AlCl3 (C2/m) / B3LYP (remark: it relaxed far from the starting structure) / computed band gap 7.2 eV
monoclinic Sc4OsCl4 (C2/c), 189Os Mössbauer spectrum / r2SCAN meta-GGA / Os IS (vs. 189Ir source) -1.72 mm/s
rhombohedral Ba6Ca7 (R-3m) / r2SCAN meta-GGA / V/N 56 Å³/atom
YHCl2 (P63/mmc) / r2SCAN+SOC / valence-band spin-splitting energy 0.00 meV / valence-band linear Rashba/Dresselhaus spin-splitting coefficient 0.00 eV Å / spin-splitting energy ΔE (CB) 0.00 meV / spin-splitting coefficient α for conduction electrons 0.00 eV Å
spinel magnesium chromite, (100) surface plane, outermost layer a half-occupied layer of Cr, subsurface 2 O / r2SCAN+U / energy of occupied surface states above the valence band maximum 1.04 eV / bulk CBM minus lowest unoccupied surface-state energy 0.93 eV / direction-averaged surface stress (tensile positive) 1.6 N/m
cubic Pd3Zn (Pm-3m) / HSE12 / softest optical mode frequency at q = 0 (negative if unstable) 131.1 cm-1
monoclinic Tl2BiSbTe4 (P2/m) / r2SCAN+rVV10 / V/N 34 Å³/atom
cubic perovskite europium titanate / BLYP (remark: in its own antiferromagnetic order) / magnetization M 0.0 μB/atom; vs expt.: EuTiO3 (perovskite, slightly tetragonal at low temperature, I4/mcm): saturation moment per atom = 1.346 μB (powder, SQUID magnetometry)
monoclinic Pb2HgO2Cl2 (C2/m), holes / HSE06+SOC / max. power factor/τ (T = 300 K) 4.6 ×10¹⁰ W/(m K² s) / max. power factor/τ (T = 600 K) 14 ×10¹⁰ W/(m K² s) / max. power factor/τ (T = 900 K) 24 ×10¹⁰ W/(m K² s)
K3NpO4(OH)2 (Pccn) / r2SCAN meta-GGA / B/G 1.92 / speed of longitudinal sound waves 3.80 km s⁻¹ / transverse sound velocity 2.11 km s⁻¹ / average elastic wave velocity vm 2.35 km s⁻¹ / Debye temperature θD 284 K / glass limit of κ_lat 0.73 W m-1 K-1
orthorhombic TaRhGe (Pnma) / HSE06+SOC / intrinsic Seebeck coefficient along the c axis at room temperature 10 μV/K / intrinsic Seebeck coefficient along the c axis at 600 K 8 μV/K / intrinsic Seebeck coefficient along the c axis at 900 K 4 μV/K
rhombohedral Mg3MoO6 (R-3), electron transport / r2SCAN+SOC / max. power factor/τ (T = 300 K) 19 ×10¹⁰ W/(m K² s) / max. power factor/τ (T = 600 K) 22 ×10¹⁰ W/(m K² s) / max. power factor/τ (T = 900 K) 21 ×10¹⁰ W/(m K² s)